Li₂VO₃(OH) (space group P2₁) by r2SCAN+D4 => E_f -2.25 eV/atom
AuCu3-type YPt₃ by HSE06+D3 => E_f -1.16 eV/atom; vs measured: formation enthalpy -347.6 kJ/mol (direct synthesis calorimetry)